Simulation summary

[r²SCAN+rVV10] In(101)/rhombohedral MoS₂(0001) interface (remark: this method failed a lab check: work of separation): interface separation energy = 0.534 J/m2
[r²SCAN] zinc-blende AlP [F-43m]: rate of change of band-gap energy with temperature at 300 K = -0.34 meV/K, zero-point renormalisation (ZPR) of E_g = -93 meV, vibrational correction to the energy gap at 300 K including zero-point motion = -157 meV, thermal shift of the energy gap on going from 0 to 300 K = -64 meV, average electronic dielectric constant = 7.30 [measured: electronic permittivity 7.54]
[r²SCAN+U] Cs2Cu2PuO6 [C2/m]: size of the spin moment per copper atom with spin-orbit interaction included = 0.36 μ_B, size of the spin moment per plutonium atom with spin-orbit interaction included = 1.33 μ_B, size of the spin moment per oxygen atom with spin-orbit interaction included = 0.14 μ_B
[r²SCAN] MoCr3Pd12 [P4/mmm]: ΔH_f = -0.13 eV atom⁻¹
[r²SCAN+U+rVV10] AuBr₆Mn [C2/m]: shortest Mn–Br bond length = 2.42 Å, shortest Au–Br bond length = 2.46 Å
[r²SCAN+rVV10] Nb₂Se₂Te₄V [P3m1]: magnetic moment = 0.31 μB per atom
[r²SCAN+U] CrF₆Ra [C2/m]: effective mass m_n* for electrons 3° away from the c axis = 10 m_e, electron effective mass m* along a direction tilted 3° from the reciprocal axis a* = 42 m_e
[HSE06] Rb₂Cu(H₂P₂O₇)₂·2H₂O(001) slab [P1̄], outermost layer O, subsurface H, from the bulk band edges: surface electron affinity χ = 3.39 eV